First-principles data

Within MACE-MPA-0 (machine-learned potential), α′-Ag3In (-0.5% biaxial strain in the (001) plane) (remark: without LO-TO splitting) is found to have an ω_max(Γ) of 134 cm-1.
Rb5Lu(O2)4 (I-4) was studied in DD-r2SCANH with spin-orbit coupling, where its computed bandgap equals 6.46 eV.
Within r2SCAN+rVV10, CuSe2Cl (P2_1/c, No. 14) is found to have a maximum eigenvalue of the hole effective-mass tensor of 14.85 m0, a separation ΔE between the top valence band and the next lower band at the hole band edge of 0.07 eV, a minimum CB to CB+1 separation ΔE_min around the CBM of 0.23 eV, a minimum energy spacing between the highest and second-highest valence bands near the band edge of 0.00 eV, a conduction-band effective mass in the lightest intralayer direction of 0.65 m0 and an in-plane electron effective mass anisotropy ratio (max/min) of 2.6.
InTaOBr4 (C2, No. 5) was studied in r2SCAN+rVV10 with independent particles and HSE06's gap, where absorption reaches 1 per μm (remark: by direct transitions alone, 0.48 eV above the indirect gap), where its E(α = 1 μm⁻¹) equals 1.92 eV.
Within DFT (PBEsol), half-Heusler TiCoSb (remark: without LO-TO splitting) is found to have an ω_max(Γ) of 264 cm-1. Experimentally, TiCoSb (F-43m) has a highest zone-centre phonon of 264 cm⁻¹ (half-Heusler, 300 K, Raman spectroscopy).
4H diamond (C) (P63/mmc) was studied in DFT (PBEsol), where its volume equals 5.6 Å^3/atom. As measured, C (Fd-3m) has a volume of 5.67 Å³/atom (323 K, diffraction).
CoF3 (P4/mbm, No. 127) was studied in r2SCAN+U, where its total magnetic moment per atom equals 0.00 μ_B/atom.
AlB2-type MgB2 (P6/mmm, No. 191) (-0.8% biaxial strain in the (11-20) plane) was studied in DFT (PBEsol), where its computed bandgap equals 0.00 eV. In experiments on unstrained MgB2 (P6/mmm), the band gap is 0 eV (a metal, no gap).
NaCoNiAs2 (I-4m2, No. 119) was studied in r2SCAN meta-GGA, where its total magnetic moment per atom equals 0.00 μ_B/atom.
A 2D slab of 2H-SnS2 (2 layers) was studied in revPBE+D3(BJ), where its cleavage energy equals 0.58 J m⁻².
Within r2SCAN+U, NiO (P63/mmc) is found to have a computed minimum direct energy gap of 3.47 eV. In the lab, NiO (R-3m) shows a band gap of 4.0 eV (powder, O K-edge x-ray emission and absorption).
(H3O)Cl (R3m) was studied in r2SCAN+rVV10, where its volume equals 10.8 Å^3/atom.
GaInBP3 (P3m1, No. 156) was studied in DFT (PBEsol), where its crystallographic density D_x equals 4.250 g/cm3, its average nearest-neighbor distance equals 2.196 angstrom, its lattice parameter a equals 3.726 angstrom, its c-axis length equals 9.371 angstrom and its average nearest-neighbor distance at the 4-coordinate In site equals 2.452 angstrom.
HfMoZn (Imma, No. 74) was studied in r2SCAN meta-GGA, where its crystallographic density D_x equals 11.04 g/cm3, its decomposition energy (negative if stable) equals 85 meV per atom, its E_coh per atom equals 4.63 eV atom⁻¹ and its total DOS at the Fermi energy equals 0.66 per eV per atom.
Within r2SCAN with spin-orbit coupling, KPbSnH (P3m1, No. 156) is found to have an energy gap from the r2SCAN meta-GGA with spin-orbit interaction of 0.12 eV.
Within r2SCAN meta-GGA, Hg2GaTe3I (P1, No. 1) is found to have an ion-clamped dielectric constant (r²SCAN) of 8.78.